Crystal & Symmetry & Case & observed & Functional & Remark & Result \\
\hline
Cs$_2$RbMg$_3$H$_9$ & R$\bar{3}$m, No. 166 & -3% uniaxial deformation along [11$\bar{2}$0] & - & HSE06 & - & calculated smallest direct gap 4.480 eV; energy relative to the unstrained cell 2.195 meV/atom; uniaxial stress, positive in tension -1.475 GPa \\
ZrSn$_2$S$_4$Se$_2$ & P3m1, No. 156 & +1.5% uniaxial deformation along [11$\bar{2}$0] & - & optB88-vdW & - & calculated smallest direct gap 1.034 eV \\
monoclinic NiP2 & C2/c & - & optical gap = 0.73 eV (300 K, direct) & M06-SX & doubtful: the k-points may have missed a band edge, or a crossing of bands & calculated smallest direct gap 1.700 eV \\
Pb2SiO4 & Pnma & at 7.5 GPa & - & HSE06 & - & calculated smallest direct gap 4.192 eV \\
LT-TiPtGe & - & under biaxial strain of +3% in the (110) plane, other dimensions fixed & - & PBEsol & - & calculated smallest direct gap 1.547 eV \\
cadmium sulfide & I4/m, No. 87 & - & CdS (P63mc): band gap = 2.4 eV (295 K) & CAM-B3LYP & - & calculated smallest direct gap 4.835 eV \\
CdZn2S3 & P3m1 & +0.8% biaxial strain in the (11-20) plane & - & PBE0@PBE & - & calculated smallest direct gap 3.220 eV \\
GaBNP & P3m1, No. 156 & at p = 8 GPa & - & HSE06 & - & calculated smallest direct gap 1.625 eV \\
SnPt2SSe5 & P3m1 & -3.6% biaxial strain in the (0001) plane & - & HSE06+D3 & - & calculated smallest direct gap 1.815 eV; energy relative to the unstrained cell 33.12 meV/atom; mean in-plane stress, positive in tension -6.648 GPa \\
lead metastannate & P4/mbm, No. 127 & - & PbSnO3 (Fd-3m): band gap = 2.8 eV (powder, UV-vis diffuse reflectance) & AM05 & - & calculated smallest direct gap 2.205 eV \\
C$_6$H$_5$N$_3$OS & P2$_1$, No. 4 & at p = 4 GPa & - & r²SCAN+D3(BJ) & - & calculated smallest direct gap 2.683 eV \\
MgPbZn$_2$Se$_2$S$_2$ & Cm, No. 8 & in the unit cell of MgHgZn$_2$Se$_2$S$_2$ & - & HISS+SOC & - & calculated smallest direct gap 2.244 eV \\